Computed values

r2SCAN with HSE06 band edges predicts that the IrSi–CdSe(000-1) interface (remark: this method failed a lab check: a barrier's change between two contacts on one III–V crystal; this method failed a lab check: a barrier's change between two nitrides or other such compounds on Si or Ge) has an n-type barrier height of 0.30 eV and a p-type barrier height of 1.12 eV.
r2SCAN predicts that VRh2Pt in Amm2 has an avg. Im ε_inter for λ from 800 to 2500 nm of 54.
rVV10 predicts that a V_{S}[0] center (site 3 of 6) in HfNbPtS6 in P3m1 (36-atom cell, from the pure elements) has an E_f of 2.30 eV.
r2SCAN gives MgZrPt2Bi2 in I-42d a B0 of 107 GPa.
r2SCAN gives Zr2Fe3Al in P63/mmc a volume of 15.3 Å³/atom.
r2SCAN+rVV10 gives CsPaSb2 in R-3m a zz component of the Sb electric-field-gradient tensor in its principal axis system of 5.49 ×10²¹ V/m², a (Vxx − Vyy)/Vzz at the Sb site of 0.00, a size of the Sb NMR quadrupolar coupling CQ of 72.1 MHz and a maximum antimony nuclear quadrupole resonance (NQR) frequency of 21.6 MHz.
r2SCAN predicts that Cd2Hg2ZnS5 in R3m (+0.75% biaxial strain in the (0001) plane) (remark: without LO-TO splitting) has a top zone-centre optical mode of 320 1/cm.
r2SCAN gives BaCoGa6 in P4/mmm a zz component of the Ba electric-field-gradient tensor in its principal axis system of 2.20 ×10²¹ V/m², a (Vxx − Vyy)/Vzz at the Ba site of 0.00, a size of the Ba NMR quadrupolar coupling CQ of 12.5 MHz, a maximum barium nuclear quadrupole resonance (NQR) frequency of 6.27 MHz, a zz component of the Co electric-field-gradient tensor in its principal axis system of 8.67 ×10²¹ V/m² and a (Vxx − Vyy)/Vzz at the Co site of 0.00.
r2SCAN gives Rb3InH6 in Fm-3m an ε(0) of 14.9.
r2SCAN gives Zn3CrN4(010) in Pmn21 (no spin) an E_vac − E_VBM of 5.23 eV.
r2SCAN+U predicts that Mn3Nb6O11 in P-3m1 (at 600 K) has a frequency at which the normalised accumulated lattice thermal conductivity for 100 nm crystallites reaches 50% of 76 1/cm and a frequency at which the normalised accumulated lattice thermal conductivity for 100 nm crystallites reaches 90% of 239 1/cm.
r2SCAN+rVV10 with HSE06 band edges predicts that F-43m ZnSe(100) on Pa-3 RuS2(100) has a valence band offset (film relative to the substrate) of -0.106 eV and a conduction band offset (film relative to the substrate) of 0.486 eV.
r2SCAN predicts that K3FeO2 in P41212 has an average phonon frequency of the K atoms of 116 1/cm, an average phonon frequency of the Fe atoms of 199 1/cm and an average phonon frequency of the O atoms of 307 1/cm.
r2SCAN gives FeCo2Pt6 in Fmmm a shear modulus of 94.1 GPa, a Young modulus of 249 GPa, a Poisson's ratio ν of 0.32, a D_calc of 17.5 g/cm³, a bulk modulus −V(∂P/∂V) of 235 GPa and a universal anisotropy index (5G_V/GR + KV/KR − 6) of 0.78.
HSE06 gives a nearest-neighbor Mn_{Ga}–Ge_{Ga} pair in gallium mononitride (GaN) (remark: shallow levels aren't counted) an upper limit of the stable charge-state range of 2 e and a lowest charge at which the defect is stable of 0 e.
HSE06 gives MnBiAsO5 in P-1 an E_f of -1.55 eV/atom.
r2SCAN+rVV10 gives calcium metatantalate (CaTa2O6) in Pnma an ε(0) of 37.0. In experiments on CaTa2O6 (phase not stated), the static permittivity is 21.2 (ceramic, sintered at 1600 C).
r2SCAN gives Ti3Fe2Co in P-3m1 a volume dependence of the magnetic moment, ∂ln m/∂ln V of 4.66 and a bulk modulus −V(∂P/∂V) of 141 GPa.
r2SCAN gives LuMg2 Laves phase a real part of the dielectric function at 633 nm of -5.4 and a dielectric loss factor ε″ at 633 nm wavelength of 7.7.
r2SCAN predicts that K5Mo4O14F in C2/c has a theoretical bandgap of 4.18 eV.
PBEsol+DMFT gives lanthanum vanadium trioxide (LaVO3) in Imma a largest persistent d-electron local moment in the paramagnet of 1.905 Bohr magnetons and a largest instantaneous d-shell moment m_inst of 2.131 Bohr magnetons.
r2SCAN with HSE06 band edges predicts that a V_{Al} center in olivine-type magnesium thioaluminate (site 4a at 0 0 0) has a (3−/2−) CTL above the VBM of 2.26 eV and a (3−/2−) CTL below the CBM of 1.80 eV.
r2SCAN gives a V_{Zr}[0] center in Zr2InC MAX phase in P63/mmc (Zr-rich) a defect formation energy (no ionic relaxation) of 5.89 eV and a change in total magnetic moment of 0.0 Bohr magnetons.
PET-MAD-S 1.6 (machine-learned potential) gives Ag2PdO2 in Immm a volume of 13.7 Å³/atom. As measured, Ag2PdO2 (Immm) has a volume of 13.56 Å³/atom (diffraction).
PET-MAD-S 1.6 (machine-learned potential) gives Y3Ru2In in P4/mmm a Voigt–Reuss–Hill shear modulus of 45.92 GPa, an E_VRH of 116.9 GPa, an elastic modulus C11 of 182.8 GPa, an elastic modulus C12 of 35.56 GPa, an elastic modulus C13 of 57.40 GPa and an elastic modulus C33 of 114.2 GPa.
HSE06 gives ZrMnO4 in P21/c a theoretical bandgap of 2.32 eV.
PBEsol gives Ru3NiGe4 in Pm a volume of 14.2 Å³/atom.
HSE06 gives SnTaF7 in P21/m an ε∞ of 2.78, a RI of 1.67, a birefringence δ of 0.018, a normal-incidence reflectance below the band gap of 0.063 and an αe of 11.0 Å³ per formula unit.
r2SCAN gives MgRh6Bi4 in P-6m2 a real part of the dielectric function at 633 nm of 4.4 and a dielectric loss factor ε″ at 633 nm wavelength of 20.
r2SCAN with spin–orbit coupling gives Mg2Cr3TiS8 in R-3m a spin-only magnetisation of 0.43 T.
r2SCAN gives SiP2O7 in P-1 a magnetic moment per atom of 0.00 μ_B/atom.
DD-RSH-CAM with spin-orbit coupling gives NaSrLaF6 in P3 a theoretical DD-RSH-CAM Eg(min. direct) − Eg(fundamental) of 0.00 eV.